First-principles data

compound; space group; case; observed; theory; remark; theoretical band gap [eV]
Bi2O2Se; I4/mmm, no. 139; geometry: r2SCAN; -; evGW0; -; 1.24
Na6Au2O; Fm-3m; -; -; hybrid DFT (HSE06); -; 0.00
NpPu3S4; Pm-3m, no. 221; -; -; hybrid DFT (HSE06); -; 0.00
Li8SnPbO8; Amm2, no. 38; -; -; hybrid DFT (HSE06); -; 3.58
GeC; P3m1; on the lattice of SiC; -; DFT (r2SCAN); -; 0.00
TaNi4Ga; C2/m, no. 12; (010) surface plane, 11.7 Å thick film; -; HISS; -; 0.00
Fr3RbCu4; Pmmm, no. 47; -; -; DFT (r2SCAN); -; 0.00
Ho2ReO5; I4/m, no. 87; -; -; DFT (r2SCAN); 4f levels left out; 1.31
Ni3Fe; R-3m, no. 166; (11-20) surface plane, 7.4 Å thick film; -; HSE12s; -; 0.00
C40H16Br2N8O2; C2; -; -; r²SCAN+rVV10; -; 0.98
KNaPdH4; I-4m2, no. 119; -; -; DFT (r2SCAN); -; 2.71
K2PdC2; P-3m1, no. 164; -; optical gap 2.55 eV (at the absorption edge's inflection point, at an unstated temperature, by diffuse reflectance, on a powder); an optimally tuned hybrid with spin-orbit coupling; -; 2.74
BaAgScS3; P2_1/m, no. 11; -; -; hybrid DFT (HSE06); -; 1.66
Sr2ZnTeS5; Cmc2_1, no. 36; -; -; hybrid DFT (HSE06); -; 1.05
Ba2GeTe5; Pnma, no. 62; -; -; r²SCAN+rVV10; -; 0.00
Fe3Ni; P4/mmm, no. 123; -; -; WC; -; 0.00